DFT results

Calculations on monoclinic Ag2ScAlS2Te2 (space group C2) with evGW@r2SCAN yield a calculated band gap Eg of 2.5 eV. Calculations on Th3P4-type Th3Sb4 with HSE06 yield a calculated band gap Eg of 0.2 eV. Calculations on Sc4Rh4TeS3 (space group P-43m) with HSE06 yield a calculated band gap Eg of 0.3 eV. Calculations on trigonal RbLiPtCl6 (space group P312) with HSE06 yield a calculated band gap Eg of 3.5 eV. With HSE06, we obtain for orthorhombic LiRaP (space group Pnma) a calculated band gap Eg of 1.5 eV. Calculations on hexagonal molybdenum dinitride (MoN2) (space group P-6m2) ((0001) in-plane biaxial strain of -2%) with HSE06 yield a calculated band gap Eg of 1.6 eV. With HSE06, we obtain for Cs2AuHgCl (space group P4/nmm) a calculated band gap Eg of 0.3 eV. With r2SCAN, we obtain for tetragonal NbPd5Si (space group P4/mmm) a calculated band gap Eg of 0.0 eV. With an optimally tuned hybrid with spin-orbit coupling, we obtain for orthorhombic TlHgCl3 (space group Pnma) (r2SCAN+rVV10 optimized structure) a calculated band gap Eg of 4.4 eV. In experiments on it, the band gap is 2.74 eV (single crystal, 292 K, optical absorption edge). With r2SCAN+U+rVV10, we obtain for HfTiI6 (space group C2/m) a calculated band gap Eg of 1.3 eV. Calculations on monoclinic magnesium tungstate (r²SCAN-relaxed geometry) with QSGW with the vertex yield a calculated band gap Eg of 6.0 eV. Measurements on it find an optical gap of 4.17 eV (at an unstated temperature, by ultraviolet–visible spectroscopy, on a sample made by solid-state reaction). Calculations on rhombohedral Rb3Ac3PuS8 (space group R-3m) with HSE06 yield a calculated band gap Eg of 2.0 eV.